Calculations on rhombohedral CsBiSTe [R3m] with GW (G0W0@r2SCAN) yield a computed E$_{gap}$ of 2.09 eV.

With SevenNet-l3i5 (machine-learned potential), we obtain for the monoclinic zirconium(IV) oxide (001) surface [P2$_1$/c] (7.8-Å-thick slab) a surface formation energy of 1.12 J m-2. Experiment gives ZrO2 (monoclinic, P21/c) a mean surface energy of 2.9 J/m² (surface enthalpy, hydrated surface, averaged over facets, calorimetry on nanoparticles).

Calculations on monoclinic ScInTeSe [Pm] (2/2 superlattice) with r2SCAN yield a crystallographic density D$_x$ of 4.912 g/cm^3, a mean distance to the closest neighbouring atom of 2.820 angstrom, a cell length a of 9.389 angstrom, a cell length b of 4.070 angstrom, a unit-cell parameter c of 13.32 angstrom and a cell angle beta (conventional cell) of 103.4 °.

With HSE06+BSE, we obtain for tetragonal ScZrTaO$_6$ [P4$_2$nm] a binding energy of the lowest zero-momentum exciton of 0.477 eV and a refractive index at 589 nm including excitonic effects of 2.280.

Calculations on TiAuZnAl [Pmmm] with PBEsol yield a lowest Γ-point phonon frequency excluding acoustic modes (imaginary reported as negative) of 96.66 cm⁻¹.

With r2SCAN, we obtain for hexagonal Sc$_3$PdIn$_3$Ge$_2$ [P$\bar{6}$2m] a Fermi-level DOS projected onto Sc 3d orbitals (per eV per Sc atom) of 0.88, a Fermi-level DOS projected onto Pd 4d orbitals (per eV per Pd atom) of 0.27, a Fermi-level DOS projected onto In 5s orbitals (per eV per In atom) of 0.061, a Fermi-level DOS projected onto In 5p orbitals (per eV per In atom) of 0.24, a Fermi-level DOS projected onto Ge 4s orbitals (per eV per Ge atom) of 0.044 and a Fermi-level DOS projected onto Ge 4p orbitals (per eV per Ge atom) of 0.16.

Calculations on a neutral C vacancy in Y4C2Te [P21/m] (28-atom cell) with r2SCAN yield an average nearest-neighbor outward relaxation at the defect site of 0.120 angstrom and a greatest distance moved by any host atom of 0.181 angstrom.

With r2SCAN, we obtain for orthorhombic Ba$_2$Ag$_5$Al$_3$ [Ibam] a V$_{zz}$ at the Ba nucleus of 2.79 ×10²¹ V/m², a Ba-site field-gradient asymmetry parameter of 0.10, an absolute value of the nuclear quadrupole coupling constant of barium of 15.9 MHz and a highest-frequency Ba NQR line of 7.98 MHz.

Calculations on orthorhombic RbNb$_3$VCl$_{11}$ [Pnma] with r2SCAN+U yield a splitting between the top valence band and the next same-spin band of 0.00 eV.

Calculations on gamma-PdCl2 [P21/c] with r2SCAN+SOC (remark: The undoped crystal's own electrons and holes change the coefficient by 10 μV/K or more up to 10¹⁸ per cm³ at 600 K and up to 10¹⁹ at 900 K, and the second set's often at heavier doping and lower temperature too. Those values, of which some even have their sign reversed, hang on the gap, and on giving electrons and holes the same relaxation time. r2SCAN usually makes a gap too narrow. HSE06 gives these bands a gap of 2.08 eV) yield a thermopower S (undoped, best-conducting direction, 600 K) of -454 uV/K, a thermopower S (undoped, best-conducting direction, 900 K) of -343 uV/K, an undoped Seebeck coefficient along the second-best conducting direction at 600 K of 14 uV/K, an undoped Seebeck coefficient along the second-best conducting direction at 900 K of -389 uV/K, an intrinsic thermopower along the third most conductive direction at 600 K of -468 uV/K and an intrinsic thermopower along the third most conductive direction at 900 K of -47 uV/K.

Calculations on monoclinic NiGa$_2$GeO$_6$ [C2/c] with r2SCAN+U yield an absolute value of the nuclear quadrupole coupling constant of gallium of 23.1 MHz, a highest-frequency Ga NQR line of 12.4 MHz, a V$_{zz}$ at the Ge nucleus of -7.41 ×10²¹ V/m², a Ge-site field-gradient asymmetry parameter of 0.10, an absolute value of the nuclear quadrupole coupling constant of germanium of 35.1 MHz and a highest-frequency Ge NQR line of 5.85 MHz.

With r2SCAN, we obtain for an interstitial H atom adjacent to an interstitial H atom in rutile titanium(IV) oxide [P4$_2$/mnm] (remark: sensitive to the host's soft mode) a binding energy of the complex (($\mathrm{H_{i}}$-$\mathrm{H_{i}}$)$^{••}$ from $\mathrm{H_{i}}^{•}$ + $\mathrm{H_{i}}^{•}$, positive = bound) of 0.02 eV.

Calculations on Tl3Ca2UTe6 [C2/m] with r2SCAN+rVV10 yield a splitting between the top valence band and the next same-spin band of 0.31 eV.

Calculations on the (001) surface plane of tetragonal ThGeO$_4$ (thorium orthogermanate) [I4$_1$/a] (terminated by 2 O, with ThGe beneath) with r2SCAN yield an outward relaxation of surface O atoms relative to the slab center of -0.07 angstrom.

Calculations on tetragonal CaB$_2$O$_4$ (calcium metaborate) [I4/m] with r2SCAN yield an electron band mass of 1.30 m_0.

Calculations on monoclinic InTeI [P2$_1$/c] with r2SCAN+rVV10 yield an exfoliation energy of 12.9 meV/Å², an E$_{exf}$ per atom of 70 meV atom⁻¹ and an IE (monolayer) of 6.38 eV.

With HSE03, we obtain for cubic Sc$_6$Al$_2$O [Fm$\bar{3}$m] a computed E$_{gap}$ of 0.00 eV.

Calculations on a film with its surfaces parallel to the (001) planes of Y$_3$Ag$_8$ (~11 Å thick ({210} of the parent cubic lattice)) with HSE12s yield an electron work function of 3.92 eV.

Calculations on monoclinic C$_4$H$_9$PO$_4$Se [Pc] with DD-r2SCANH yield a computed E$_{gap}$ of 6.94 eV.

Calculations on monoclinic VO$_2$ (vanadium(IV) oxide) [C2/c] with r2SCAN+U yield a V/N of 11.9 Å3/atom. In experiments on VO2 (P21/c), the volume is 9.84 Å³/atom (diffraction).

With r2SCAN+rVV10, we obtain for suredaite (PbSnS$_3$) a m$_h$* (∥ a) of 0.44 m_0, a hole effective mass along b of 0.63 m_0 and a hole eff. mass (c direction) of 2.2 m_0.

Calculations on rhombohedral Ba$_2$Hf$_7$O$_{16}$ [R$\bar{3}$] with HSE06 yield a computed minimum direct band gap of 5.94 eV, a crystallographic density D$_x$ of 9.15 g/cm^3 and an E$_{compound}$ − E$_{competing}$ phases of 38 meV atom⁻¹.

With r2SCAN+SOC, we obtain for orthorhombic Sc$_4$O$_4$Se$_3$ [Amm2] (remark: The undoped crystal's own electrons and holes change the coefficient by 10 μV/K or more up to 10¹⁸ per cm³ at 900 K, and the second set's often at heavier doping and lower temperature too. Those values hang on the gap, and on giving electrons and holes the same relaxation time. r2SCAN usually makes a gap too narrow. HSE06 gives these bands a gap of 1.39 eV) an intrinsic carrier concentration at 600 K of 1.3e+16 cm^-3 and an intrinsic carrier concentration at 900 K of 4.7e+17 cm^-3.

Calculations on a Sc atom occupying a Zr lattice site in trigonal Cs$_2$ZrF$_6$ (caesium hexafluorozirconate) [P$\bar{3}$m1] with r2SCAN with HSE06 band edges (remark: further charges may be stable) yield a no. of unpaired e⁻ (charge 0) of 1 and a no. of unpaired e⁻ (charge -1) of 0.00.

Calculations on the tetragonal TaPd$_5$Al$_4$ (101) surface [P4/mmm] (5.8-Å-thick slab) with HSE06 yield a DOS near E$_F$ (about ±0.2 eV) of 0.440 states/eV per atom.

Calculations on n-type carriers in orthorhombic CuGaSeS [I2$_1$2$_1$2$_1$] with HSE06+SOC yield a S (300 K, doping 1e+18 cm⁻³) of -258 uV/K, a S (300 K, doping 1e+19 cm⁻³) of -98 uV/K and a S (300 K, doping 1e+20 cm⁻³) of -26 uV/K.

Calculations on orthorhombic Mn$_3$Co$_4$Ge$_6$ [Cmm2] with r2SCAN yield a largest site-resolved magnetic moment of 4.00 Bohr magnetons, a saturation magnetization of 0.70 T, a magnitude of the spin polarization at the Fermi level of 16 % and a ferromagnetic stabilization energy relative to the lowest competing magnetic order of 8 meV per magnetic atom.

Calculations on orthorhombic La$_2$PdIrIn$_4$ [Amm2] with MACE-MPA-0 (machine-learned potential) yield a bulk modulus of 71 GPa.

With r2SCAN, we obtain for cubic ScMgIr$_2$ [Fm$\bar{3}$m] a 11 component of the elastic stiffness tensor in Voigt notation of 257 GPa, a 12 component of the elastic stiffness tensor in Voigt notation of 125 GPa and a 44 component of the elastic stiffness tensor in Voigt notation of 93.3 GPa.

Calculations on La4Pt3Cu [Pmm2] with r2SCAN yield a 44 component of the elastic stiffness tensor in Voigt notation of 28.3 GPa, a 55 component of the elastic stiffness tensor in Voigt notation of 11.8 GPa and a 66 component of the elastic stiffness tensor in Voigt notation of 23.4 GPa.

Calculations on tetragonal Ca$_4$ScPd$_5$ [P4/mmm] with r2SCAN yield a real part ε$_1$ of the complex permittivity for 633 nm light of -10 and an imaginary permittivity ε″ at 633 nm of 8.1.

Calculations on tetragonal ordered Cd$_{0.25}$Zn$_{0.75}$S [I$\bar{4}$2m] with r2SCAN+rVV10 yield a shear modulus of 29 GPa and an elastic modulus of 77 GPa.